compound & symmetry & system & expt. & functional & remark & result \\
\hline
GdHgRbTe3 & Cmcm, no. 63 & - & - & r2SCAN+rVV10 shifted to the HSE06 gap & - & long-wavelength index of refraction 2.72; optical dielectric constant 7.41; index of refraction at 589 nm 3.17; static electronic birefringence 0.228; double refraction for 589 nm light 0.367; direct optical absorption onset E_onset at 1 μm⁻¹ 1.87 eV \\
La2O2(SO4) & C2/c & - & - & BEEF-vdW & - & formation enthalpy -2.73 eV per atom \\
LuMo5 & P4/mmm, no. 123 & -1% [100] uniaxial strain & - & r2SCAN & - & lowest ω_opt(Γ) (< 0 if imaginary) 67.75 cm^-1 \\
Bi3Ca6O(110) & Cc, no. 9 & - & - & r2SCAN+rVV10 & - & surface energy γ 0.60 J/m² \\
IrO12Sr4Ti3(001) & P4/m, no. 83 & Sr2O2-terminated, with TiIrO4 beneath, from the bulk band edges & - & HSE06 & - & E_vac − E_VBM 3.52 eV \\
PbS3 & P2_1/m, no. 11 & - & - & r2SCAN+SOC & The undoped crystal's own electrons and holes change the coefficient by 10 μV/K or more up to 10¹⁸ per cm³ at 600 K and up to 10¹⁹ at 900 K, and the second set's often at heavier doping and lower temperature too. Those values hang on the gap, and on giving electrons and holes the same relaxation time. r2SCAN usually makes a gap too narrow. HSE06 gives these bands a gap of 0.60 eV & undoped Seebeck coefficient at room temperature in the density-of-states scattering model -35 μV K⁻¹; undoped Seebeck coefficient at 600 K in the density-of-states scattering model 30 μV K⁻¹; undoped Seebeck coefficient at 900 K in the density-of-states scattering model 39 μV K⁻¹ \\
BaV8O21 & P-1 & Ba vacancy & - & r2SCAN with HSE06 band edges & further charges may be stable & zero-phonon transition energy for hole capture by the q = +1 defect 1.39 eV; classical energy barrier for hole capture by multiphonon emission at charge +1 0.09 eV \\
Cu3O4 & P2_1/c, no. 14 & - & - & r2SCAN & - & volume per atom 10.1 Å^3/atom \\
Co2Ge2Lu & I4/mmm, no. 139 & +3% [001] uniaxial strain & - & PBEsol & without LO-TO splitting & highest phonon wavenumber at q = 0 (without LO–TO splitting) 319 cm^-1 \\
N5ScTi4 & Immm, no. 71 & dilute Cu dopant & - & r2SCAN & - & copper heat of solution 1.64 eV; heat of solution of copper at its solubility limit 1.64 eV; volume change per Cu solute atom 1.1 Å³; solution enthalpy difference (at saturation minus from the element) 0.00 eV \\
O3VZn & Pnma, no. 62 & - & - & HSE06 & - & largest unsigned sphere-projected magnetic moment among vanadium sites 0.79 Bohr magnetons \\
tapiolite FeO6Ta2 & - & - & - & r2SCAN+U+rVV10 & - & magnetic moment 0.00 μB/atom \\
AsGe2Tc3 & Pnma, no. 62 & - & - & r2SCAN+rVV10 & the magnetic order is undecided & magnetic moment 0.00 μB/atom \\
RuPt2 & P-3m1 & - & - & r2SCAN & - & lowest ω_opt(Γ) (< 0 if imaginary) 75.87 cm^-1 \\
AlO5TiY & Pbam, no. 55 & - & - & r2SCAN & - & energy above hull (E_hull) 0.0 meV atom⁻¹; atomisation energy per atom 6.89 eV per atom; crystallographic density D_x 4.63 g/cm3 \\
Ge2NiPt & Pm, no. 6 & (100)-plane biaxial strain: +2.4% & - & PBEsol & - & DOS near E_F (about ±0.4 eV) 0.307 states/eV per atom; E_strain 11.01 meV atom⁻¹; average in-plane stress (σ_xx + σ_yy)/2 (tensile > 0) 4.881 GPa \\
Cu5Ge2Mn & P4/mmm, no. 123 & - & - & r2SCAN & - & ⟨q_Bader⟩(Mn) 0.66 e; ⟨q_Bader⟩(Cu) -0.03 e; ⟨q_Bader⟩(Ge) -0.26 e \\
K3Nb2AsSe11 & Cc & - & - & r2SCAN+rVV10 & - & effective mass of electrons at an angle of 9° to [10−1] 0.70 m_e; effective mass of electrons at an angle of 14° to [101] 3.0 m_e; m_e* along b 5.9 m_e \\
kyawthuite (BiO4Sb) & - & - & - & HSE06 & - & calculated E_g^dir 4.40 eV; calculated band gap in the presence of spin-orbit coupling 4.08 eV \\
Ta2CrPt9 & P4/mmm & - & - & r2SCAN & - & d ln μ/d ln V of the magnetic moment μ 0.09; incompressibility K 254 GPa \\
Mg3In2F8 & C2/m & - & - & r2SCAN+rVV10 & - & hole mass along the b-axis 0.80 m_e; hole eff. mass (21° from c) 1.4 m_e; effective mass of holes in a direction inclined at 19° to [101] 8.3 m_e \\
Cs2Hg2NpSe5 & P2/c, no. 13 & - & - & r2SCAN+rVV10 & - & mean energy of the filled neptunium 5f states measured from the valence band edge -0.78 eV; n(Se 4p) per atom summed over filled states 4.8; mean energy of the filled selenium 4p states measured from the valence band edge -1.72 eV \\
zircon-type GdO4V & - & - & - & PBEsol+U & - & ε(0) 12.4 \\
Al2InPdSc4 & R-3m, no. 166 & - & - & r2SCAN & - & real part ε_1 of the complex permittivity for 633 nm light 1.6; imaginary part of the relative permittivity at 633 nm 18 \\
BiFeO3 & R3m, no. 160 & - & BiFeO3 (R3c): bulk modulus 100 GPa (powder, synchrotron XRD in a diamond anvil cell at room temperature); BiFeO3 (rhombohedral R3c): density 8.33 g/cm³ (powder, X-ray density, XRD Rietveld) & r2SCAN+U & - & shear modulus of elasticity 33.6 GPa; Young's modulus E 90.8 GPa; Poisson's ratio σ 0.35; crystallographic density D_x 7.99 g/cm3; incompressibility K 101 GPa; universal anisotropy 6.5 \\
La2RuZn3 & R-3m, no. 166 & - & - & r2SCAN & - & product of resistivity and electron mean free path along the least favourable axis 15.0 ×10⁻¹⁶ Ω m² \\
O12Sc2Se4Sr & P-1, no. 2 & - & - & r2SCAN & - & vibrational frequency with the highest IR intensity 700 cm^-1; absolute infrared intensity of the most intense band 2594 km/mol; total IR intensity 14679 km/mol; highest polar longitudinal optical phonon frequency 882 cm^-1 \\
Ag2HgSe3SiTe & Cm, no. 8 & - & - & PET-MAD-S 1.6 (machine-learned potential) & - & volume per atom 27.1 Å^3/atom \\
BiSbSc2(010) & Pbcm, no. 57 & 7.2-Å-thick slab & - & HSE06 & - & calculated VBM–CBM gap 0.00 eV \\
BaMoO4Cl & C2/m & - & - & r2SCAN+rVV10 & - & hole mass along the b-axis 1.3 m_e; hole eff. mass (2° from c) 3.1 m_e; hole effective mass at 2° from the normal to the bc plane 23 m_e \\
BiScTe3 & R3m, no. 160 & 300 K & - & r2SCAN+rVV10 & - & lattice thermal conductivity along the a axis within a single 100 nm grain 2.1 W/m·K; lattice contribution to the thermal conductivity along b within one grain of size 100 nm 2.1 W/m·K; κ_L ∥ c (within one 100 nm grain) 0.40 W/m·K \\
alpha-NaFeO2-type BiKSe2 & - & - & - & DD-r2SCANH with spin-orbit coupling & - & excess of the smallest direct bandgap over the fundamental bandgap at the DD-r2SCANH level 0.26 eV \\